{"compound": "VAlCsF₆", "space_group": "Imma", "method": "r²SCAN+U shifted to the HSE06 gap", "refractive index at long wavelengths": 1.48, "electronic permittivity": 2.18, "refractive index at 589 nm": 1.48, "birefringence at long wavelengths": 0.010, "birefringence at 589 nm": 0.011, "Abbe number": 83}
{"compound": "Ag₄Li", "space_group": "I4/mmm", "method": "DFT (r2SCAN)", "resistivity at 300 K of a square wire 8 nm wide in r2SCAN [μΩ cm]": 12.3}
{"compound": "AlIn₂ScN₄", "space_group": "P2/m", "method": "DD-r²SCANH", "calculated widest gap near the Fermi level [eV]": 2.324, "calculated gap between filled and empty levels [eV]": 2.324}
{"compound": "Sn₄S₇Se", "space_group": "R3m", "system": "at 3 GPa", "method": "DFT (r2SCAN)", "volume [Å³/atom]": 22.7}
{"compound": "Ta3Rh", "space_group": "Pm-3n", "method": "DFT (r2SCAN)", "permittivity at 633 nm (ε1)": 0.05, "permittivity at 633 nm (ε2)": 41}
{"compound": "Ga₄Ca₃Ge₂", "space_group": "P-62m", "method": "DFT (r2SCAN)", "absorption of a small sphere in water (400 to 700 nm) [μm²/μm³]": 13, "absorption of a small sphere in water (700 to 1350 nm) [μm²/μm³]": 4.1}
{"compound": "Sb₃Al₂N₅", "space_group": "I-4m2", "system": "on the lattice of In3Al2N5", "method": "hybrid DFT (HSE06)", "lowest optical phonon at the zone centre (negative if imaginary) [cm⁻¹]": -217.3}
{"compound": "RbF₂", "space_group": "I4/mmm", "system": "on the lattice of CsF2", "method": "hybrid DFT (HSE06)", "density of states within about 0.2 eV of the Fermi level [states/eV per atom]": 0.977, "mean Fermi velocity [10⁵ m/s]": 2.185}
{"compound": "Ti3TaRh2", "space_group": "P4/mmm", "method": "DFT (r2SCAN)", "states at Fermi level with spin-orbit coupling [per eV per atom]": 0.68, "cohesive energy with spin-orbit coupling [eV/atom]": 5.91}
{"compound": "(0 1 1)-oriented WTi surface", "space_group": "Pmmn", "system": "WTi termination above 2 W", "method": "DFT (r2SCAN)", "work function [eV]": 3.86}
{"compound": "CrIr2", "system": "(001) film, about 8 Å thick ({0001} on the underlying hexagonal axes)", "method": "DFT (r2SCAN)", "density of states within about 0.2 eV of the Fermi level [states/eV per atom]": 1.087}
{"compound": "Bi₄Sc₂Sr₃", "space_group": "C2/m", "method": "r²SCAN+SOC", "remark": "The undoped crystal's own electrons and holes change the coefficient by 10 μV/K or more up to 10¹⁸ per cm³ at 300 K, up to 10²⁰ at 600 K and up to 10²⁰ at 900 K, and the second set's often at heavier doping and lower temperature too. Those values hang on the gap, and on giving electrons and holes the same relaxation time. r2SCAN usually makes a gap too narrow", "undoped conductivity over relaxation time (third, 300 K) [×10¹⁸ per Ω m s]": 0.017, "undoped conductivity over relaxation time (third, 600 K) [×10¹⁸ per Ω m s]": 0.30, "undoped conductivity over relaxation time (third, 900 K) [×10¹⁸ per Ω m s]": 0.79}
{"compound": "GaCu₂LaGe", "space_group": "P4/nmm", "method": "DFT (r2SCAN)", "shear modulus [GPa]": 56.8, "Young's modulus [GPa]": 143, "Poisson ratio": 0.26, "density [g/cm³]": 7.50, "hydrostatic bulk modulus [GPa]": 99.5, "universal anisotropy index": 0.39}
{"compound": "VF₄", "space_group": "Pbam", "method": "r²SCAN+U+rVV10", "energy of formation [eV/atom]": -2.93, "measured": "VF4 (hexagonal): formation enthalpy = -1403.3 kJ/mol (298 K)"}
{"compound": "KAl(CO3)2", "space_group": "R-3", "system": "at 600 K", "method": "DFT (r2SCAN)", "median free path (heat carriers) [nm]": 6.1, "median speed (heat carriers) [km/s]": 3.3, "median lifetime (heat carriers) [ps]": 1.8}
{"compound": "eitelite Na₂MgC₂O₆", "method": "B3LYP", "bulk modulus [GPa]": 67, "measured": "bulk modulus = 71.1 GPa (single crystal, synchrotron single-crystal XRD in a diamond-anvil cell to 13.7 GPa)"}
{"compound": "TeOF2", "space_group": "P21", "method": "r²SCAN+rVV10", "mean linear thermal expansion (100 K) [ppm/K]": 18.8, "mean linear thermal expansion (200 K) [ppm/K]": 22.0, "mean linear thermal expansion (300 K) [ppm/K]": 23.0}
{"compound": "Zn₇MgO₈", "space_group": "Cm", "system": "substitutional Nd impurity at the Zn site (NdZn), site 2a at 0.09 0 0.67", "method": "r²SCAN with HSE06 band edges", "remark": "further charges may be stable; 4f levels left out", "transition level above valence band (+1/0) [eV]": 2.77, "transition level below conduction band (+1/0) [eV]": 0.04}
{"compound": "SnAgZnBaGe", "space_group": "Imm2", "method": "hybrid DFT (HSE06)", "calculated band gap [eV]": 0.00}
{"compound": "HfRh3B", "space_group": "Pm-3m", "system": "electrons", "method": "r²SCAN+SOC", "remark": "The undoped crystal's own electrons and holes change the coefficient by 10 μV/K or more up to 10¹⁹ per cm³ at 300 K, up to 10²⁰ at 600 K and up to 10²⁰ at 900 K, and the second set's often at heavier doping and lower temperature too. Those values hang on the gap, and on giving electrons and holes the same relaxation time. r2SCAN usually makes a gap too narrow. HSE06 gives these bands a gap of 0.11 eV", "Seebeck coefficient at 300 K (doping 1e+18 per cm³) [μV/K]": -5, "Seebeck coefficient at 300 K (doping 1e+19 per cm³) [μV/K]": -49, "Seebeck coefficient at 300 K (doping 1e+20 per cm³) [μV/K]": -56}
{"compound": "Zn(0001) on Hf-ended SrHfO3(010) (orthorhombic perovskite structure)", "method": "r²SCAN+rVV10 with HSE06 band edges", "electron barrier [eV]": 2.28}
{"compound": "Ir₃Y₅", "space_group": "P4/ncc", "method": "DFT (r2SCAN)", "percent change of axes for 1 percent of volume (a)": 0.29, "percent change of axes for 1 percent of volume (c)": 0.43}
{"compound": "C8H9F8N4NiSb", "space_group": "P4/nmm", "method": "r²SCAN+rVV10", "bulk over shear modulus": 4.22, "longitudinal sound speed [km/s]": 4.60, "transverse sound speed [km/s]": 1.95, "mean sound speed [km/s]": 2.21, "Debye temperature [K]": 307, "minimum lattice thermal conductivity [W/(m K)]": 1.0}
{"compound": "rock-salt TbTe(100)/tetragonal Ga₂AsP(100) [zincblende (110)] stack", "method": "r²SCAN+rVV10", "remark": "this method failed a lab check: work of separation", "work of separation [J/m²]": 0.91}
{"compound": "rocksalt ScN", "method": "DFT (r2SCAN)", "density [g/cm³]": 4.30, "cohesive energy [eV/atom]": 6.59, "measured": "density = 4.21 g/cm³ (B1), cohesive energy = 6.7 eV per atom (rock-salt)"}
{"compound": "PbF₄", "space_group": "I4/mmm", "method": "r²SCAN+rVV10", "electron mass (in the ab plane) [m_e]": 0.64, "electron mass (along c) [m_e]": 0.72}
{"compound": "Sn₄Bi₂Se₇", "space_group": "C2/m", "system": "conduction-band electrons", "method": "HSE06+SOC", "highest power factor over relaxation time (with a coefficient of at least 100 microvolt per K, 300 K) [×10¹⁰ W/(m K² s)]": 20}
{"compound": "GaNiCoCr", "space_group": "F-43m", "method": "DFT (r2SCAN)", "nearest neighbours (Co–Ga) [Å]": 2.48, "nearest neighbours (Cr–Co) [Å]": 2.48, "nearest neighbours (Cr–Ni) [Å]": 2.48}
{"compound": "Ga₂Pd₄La", "space_group": "P4₂/mnm", "method": "DFT (r2SCAN)", "nearest neighbours (Pd–Ga) [Å]": 2.56, "nearest neighbours (La–Ga) [Å]": 3.10}
{"compound": "PaLi₂Na₂S₄", "space_group": "C2/m", "method": "DFT (r2SCAN)", "energy above hull [meV/atom]": 69, "cohesive energy [eV/atom]": 4.22, "density [g/cm³]": 3.55, "formation energy with spin-orbit coupling [eV/atom]": -1.606}
{"compound": "Ca2SiS4", "space_group": "Fddd", "method": "r²SCAN shifted to the HSE06 gap", "refractive index at 589 nm (along a)": 2.16, "refractive index at 589 nm (along b)": 2.17, "refractive index at 589 nm (along c)": 2.15}
{"compound": "RhScSb", "space_group": "Pnma", "method": "DFT (r2SCAN)", "states at the Fermi level [per eV per atom]": 0.43}